Calculated properties

formula	space group	system	functional	remark	result	expt.
θ-tantalum nitride	P-6m2, no. 187	-	r2SCAN	-	volume 10.8 Å^3/atom	volume 10.78 Å³/atom (diffraction)
Pb2CmSbO6	C2/c, no. 15	-	r2SCAN	-	avg. Bader charge (Pb) 1.36 e; mean net atomic charge of curium from Bader analysis 2.13 e; avg. Bader charge (Sb) 3.04 e; avg. Bader charge (O) -1.31 e	-
Zn2PSe4	I-42m	-	SevenNet-l3i5 (machine-learned potential)	-	elastic constant C44 16.30 GPa; VRH Poisson's ratio 0.345; longitudinal sound speed in the polycrystalline material 3.290 km s⁻¹; transverse wave speed cT in a polycrystalline solid 1.601 km s⁻¹; Debye temperature from elastic constants 184.2 K	-
FeSe4V	Cm, no. 8	-	r2SCAN + SOC	-	orbital moment μL of Fe for b-axis magnetisation 0.057 μB; orbital moment μL of V for b-axis magnetisation -0.011 μB	-
CrPd6Rh	P4/mmm, no. 123	(110) in-plane biaxial strain of -1%	r2SCAN+rVV10	doubtful	total magnetic moment per atom 0.00 μ_B/atom	-
Li2Pd5Sb	I4/mmm, no. 139	in the unit cell of Pd5Cu2Sb	r2SCAN	-	DOS within ~0.2 eV of EF 0.368 states/eV per atom	-
C2SiTi	P-4m2, no. 115	-	vdW-DF2	-	volume 12.4 Å^3/atom	-
RuGe	P6/mmm	on the lattice of FeGe	r2SCAN+SOC	-	DOS within ~0.2 eV of EF 0.654 states/eV per atom; largest atomic spin magnetic moment 0.854 μB; maximum absolute site-resolved orbital moment m_orb 0.042 μB	-
Mg3HfPd4	I4/mmm	neutral Pd-on-Mg antisite (next to 4 Hf, 2 Mg and 8 Pd), 32-atom cell	r2SCAN	-	avg. 1NN radial relaxation around the defect (+ outward, − inward) 0.015 angstrom; greatest distance moved by any host atom 0.101 angstrom	-
V2O3(SeO3)2	P21/c	C on O's site, site 4e at 0.06 0.54 0.84	HSE06	further charges may be stable	ε(4+/1+) − Ev 1.87 eV; Ec − ε(4+/1+) 1.44 eV	-
CuFe6Ni7	P4/mmm, no. 123	external pressure of 1.5 GPa	r2SCAN	-	lattice constant a 2.511 angstrom; lattice parameter c 24.56 angstrom; density 8.681 g/cc; mean nearest-neighbour distance 2.494 angstrom; avg. NN distance at the Cu site (12 neighbors) 2.499 angstrom	-
GeSc6Se3Te2	C2/m, no. 12	-	r2SCAN	-	real part of the relative permittivity at 633 nm 4.3; Im(ε) at 633 nm 7.5	-
Cu2GaLaO7Sr2	Ima2, no. 46	-	r2SCAN	-	total magnetic moment per atom 0.00 μ_B/atom	-
NbNi9Cu2	P4/mmm	-	r2SCAN	-	maximum ρλ over the transport axes 20.2 ×10⁻¹⁶ Ω m²; current spin polarization 25 %	-
FeNbO4 (iron(III) niobate)	I-4m2, no. 119	-	r2SCAN+U shifted to the HSE06 gap	-	direct absorption onset at α = 1 μm⁻¹ 3.52 eV; computed optical absorption onset relative to Eg 0.69 eV; direct absorption onset at α = 10 μm⁻¹ 3.98 eV; direct-transition absorption coefficient α(589 nm) 0.00 per μm; ideal solar cell efficiency η (thickness L = 0.5 μm, direct absorption) 1.2 %	-
CdSeTe4Zn4 (010)	Imm2, no. 44	outermost layer Zn, subsurface Te, Te, Zn and CdSe, from the bulk band edges	HSE06	-	valence band maximum below the vacuum level 5.64 eV	-
Bi/In2AsP(001)	-	-	r2SCAN with HSE06 band edges	this method failed a lab check: a barrier's change between two contacts on one III–V crystal; this method failed a lab check: a barrier's change between two nitrides or other such compounds on Si or Ge	n-type Schottky barrier height 0.178 eV; p-type Schottky barrier height 0.573 eV	-
defect chalcopyrite mercury gallium selenide	-	-	r2SCAN+rVV10	-	elastic stiffness C11 59.0 GPa; elastic stiffness C12 27.1 GPa; elastic stiffness C13 35.2 GPa; elastic stiffness C33 59.3 GPa; elastic stiffness C44 31.7 GPa; elastic stiffness C66 27.7 GPa	-
ScB12(110) on top of cubic ZrO2(110)	-	-	r2SCAN+rVV10	-	shortest interfacial contact distance 1.43 angstrom; interface dipole barrier 2.40 eV	-
Mg2Rh3Sb2	R3m, no. 160	-	r2SCAN	-	interband imaginary permittivity ε″ at 0.5 eV 27; interband imaginary permittivity ε″ at 0.75 eV 33; interband imaginary permittivity ε″ at 1 eV 26; interband imaginary permittivity ε″ at 1.25 eV 24; interband imaginary permittivity ε″ at 1.5 eV 27; interband imaginary permittivity ε″ at 2 eV 12	-
O7P2Sc	P2_1, no. 4	-	r2SCAN	-	B/G ratio 2.17; compressional wave velocity 6.08 km s⁻¹; transverse elastic wave velocity vt 3.25 km s⁻¹; mean acoustic wave velocity 3.63 km s⁻¹; T_Debye 439 K; glass limit of κ_lat 1.2 W/(m·K)	-
BiPdPt2	Imma, no. 74	-	r2SCAN	-	DOS(EF) (with SOC) 0.67 per eV per atom	-
BaIn4F12	Im-3m	-	r2SCAN	-	first-neighbor distance r(In–F) 2.17 angstrom; first-neighbor distance r(Ba–F) 2.84 angstrom	-
Ca3MnO4	C2/m	-	r2SCAN+U	-	vibrational contribution to the free energy at 50 K 53 meV per atom; vibrational contribution to the free energy at 100 K 52 meV per atom; vibrational contribution to the free energy at 200 K 43 meV per atom; vibrational contribution to the free energy at 298 K 26 meV per atom; vibrational contribution to the free energy at 600 K -68 meV per atom; vibrational contribution to the free energy at 1000 K -248 meV per atom	-
BiHf5	Cmmm, no. 65	-	r2SCAN	-	maximum ρλ over the transport axes 21.3 ×10⁻¹⁶ Ω m²	-
La5Si2Bi2	Cmce	-	r2SCAN+rVV10	-	total magnetic moment per atom 0.25 μ_B/atom	-
orthorhombic mercury(II) oxide	-	uniaxial [010] strain of -0.8%	r2SCAN+D3(BJ)	-	lattice constant a 6.696 angstrom; length of lattice vector b 5.448 angstrom; lattice parameter c 3.541 angstrom; density 11.14 g/cc; mean nearest-neighbour distance 2.058 angstrom; shortest center-to-vertex distance in the O coordination polyhedron 2.058 angstrom	HgO (Pnma): a = 6.613, b = 5.521, c = 3.522 Å (diffraction, on the paper's own axes); unstrained HgO (Pnma): density 11.14 g/cm³ (298 K)
SrThP2S8	P42/mbc	at 300 K	r2SCAN+rVV10	-	lattice thermal conductivity along the a axis 1.5 W/(m·K); κL along b 1.5 W/(m·K); κL,c 2.5 W/(m·K)	-
Cu5P2	Ibam, no. 72	-	r2SCAN	-	volume 12.4 Å^3/atom	-
Ag2BaCl6Pb	R3, no. 146	-	r2SCAN shifted to the HSE06 gap + SOC	-	direct absorption onset at α = 1 μm⁻¹ 3.65 eV; computed optical absorption onset relative to Eg 0.22 eV; direct absorption onset at α = 10 μm⁻¹ 4.54 eV; direct-transition absorption coefficient α(589 nm) 0.00 per μm; ideal solar cell efficiency η (thickness L = 0.5 μm, direct absorption) 0.6 %	-
Mn4V3W	Pmmm, no. 47	-	r2SCAN	-	V spin moment magnitude (with SOC) 2.00 μB; W spin moment magnitude (with SOC) 0.80 μB; net spin magnetic moment including spin–orbit interaction 1.83 μB per formula unit	-
P2Pd3Rb2	C2, no. 5	-	r2SCAN+rVV10	-	maximum ρλ over the transport axes 482 ×10⁻¹⁶ Ω m²	-